{"compound": "triclinic calcium zinc titanium oxide CaZn2Ti8O19", "space_group": "P1, #1", "method": "HSE06", "computed least direct gap [eV]": 4.34, "computed band gap with spin-orbit coupling [eV]": 4.33}
{"compound": "monoclinic ZnPuF6·3H2O", "space_group": "C2/c, #15", "method": "HSE06", "computed least direct gap [eV]": 3.97}
{"compound": "AgBi2RuO6", "space_group": "R3", "method": "r²SCAN", "computed least direct gap [eV]": 0.86, "computed band gap with spin-orbit coupling [eV]": 0.61}
{"compound": "trigonal Bi2Br2IPTe3", "space_group": "P31m, #157", "method": "HSE06", "computed least direct gap [eV]": 1.39}
{"compound": "Fr2Te", "space_group": "Fm-3m", "method": "HSE06", "computed least direct gap [eV]": 2.66, "computed band gap with spin-orbit coupling [eV]": 2.01, "computed least direct gap with spin-orbit coupling [eV]": 2.43}
{"compound": "triclinic B4Be3Li6O12", "space_group": "P-1, #2", "method": "HSE06", "computed least direct gap [eV]": 7.63, "computed band gap with spin-orbit coupling [eV]": 7.46}
{"compound": "sulvanite Cu3NbSe4", "space_group": "P-43m", "system": "on the r2SCAN structure", "method": "LC-ωPBE", "computed least direct gap [eV]": 7.28, "observed": "smallest direct gap = 2.45 eV (powder, optical absorption)"}
{"compound": "orthorhombic lithium barium cerium telluride LiBaCeTe3", "space_group": "Cmcm, #63", "method": "HSE06", "computed least direct gap [eV]": 1.96}
{"compound": "Ge3SiTe6", "space_group": "R3", "method": "HSE06", "computed least direct gap [eV]": 1.57}
{"compound": "filled β-cristobalite-type CsTaN2", "space_group": "Fd-3m", "method": "r²SCAN", "computed least direct gap [eV]": 2.54, "computed band gap with spin-orbit coupling [eV]": 2.45, "observed": "band gap = 2.2 eV (powder, diffuse reflectance)"}
{"compound": "Ba3SiO", "space_group": "Pnma", "method": "HSE06", "computed least direct gap [eV]": 0.47, "computed band gap with spin-orbit coupling [eV]": 0.48, "observed": "band gap = 0.62 eV (orthorhombic inverse perovskite, ceramic, 300 K, diffuse reflectance)"}
{"compound": "NbFeOsAl", "space_group": "F-43m", "method": "r²SCAN", "computed least direct gap [eV]": 0.33, "computed band gap with spin-orbit coupling [eV]": 0.12}